DFT results

compound & space group & case & theory & result & experimental value \\
\hline
Pb5Se4Te & I4/mmm & - & DFT-LDA & computed minimum direct band gap 0.192 eV & - \\
Sn$_4$S$_7$Te & R3m, No. 160 & - & r2SCAN+SOC & computed minimum direct band gap 0.512 eV & - \\
Ca$_3$Al$_2$Te$_6$ & R3, No. 146 & -1% biaxial strain in the (0001) plane & HSE06 hybrid DFT & computed minimum direct band gap 1.655 eV & - \\
C$_2$Cl$_{16}$Si$_6$ & P$\bar{1}$, No. 2 & at 4.5 GPa & revPBE0 & computed minimum direct band gap 6.632 eV & - \\
delafossite CuInO2 & R-3m & -0.5% uniaxial strain along [0001] & evGW@r2SCAN & computed minimum direct band gap 2.879 eV & - \\
cubic double perovskite Ba$_2$UZnO$_6$ & - & - & TASK & computed minimum direct band gap 2.117 eV & - \\
SbTaO$_4$ & Cmc2$_1$, No. 36 & - & HSE06 hybrid DFT & computed minimum direct band gap 4.182 eV & SbTaO4 (Pna21): band gap 3.7 eV (powder, diffuse reflectance) \\
BeZn$_4$S$_4$Se & R3m, No. 160 & - & HSE06 hybrid DFT & computed minimum direct band gap 3.027 eV & - \\
SbI3Br2Cl6 & P-1 & at 4.5 GPa & MS0 & computed minimum direct band gap 1.296 eV & - \\
Ba$_2$CdZnO$_2$S$_2$ & P3m1, No. 156 & - & HSE06 hybrid DFT & computed minimum direct band gap 3.275 eV & - \\
NaBrF$_6$ & R$\bar{3}$m, No. 166 & - & HSE06 hybrid DFT & computed minimum direct band gap 5.019 eV & - \\
potassium hexafluorobismuthate(V) & R$\bar{3}$, No. 148 & - & HISS & computed minimum direct band gap 6.826 eV; arithmetic mean of the Voigt and Reuss shear moduli 5.70 GPa; Hill-averaged Young's modulus 14.81 GPa; C$_{11}$ 24.33 GPa; C$_{12}$ 12.10 GPa; C$_{13}$ 5.57 GPa & - \\
Ge5S2SeTe2 & Cm & (010) surface, 4.0 Å film & HSE06 hybrid DFT & computed minimum direct band gap 1.585 eV & - \\
BaAlGeH & P3m1, No. 156 & +1.5% uniaxial strain along [0001] & DFT (PBEsol) & computed minimum direct band gap 1.197 eV & - \\
NaAgZnSnS$_4$ & I$\bar{4}$, No. 82 & +3% biaxial strain in the (100) plane & HSE06 hybrid DFT & computed minimum direct band gap 2.001 eV; strain energy per atom 6.053 meV atom⁻¹; average of the two in-plane principal stresses (tension taken as positive) 1.266 GPa & - \\
SbNO & Cc, No. 9 & - & DD-r2SCANH & computed minimum direct band gap 4.111 eV & - \\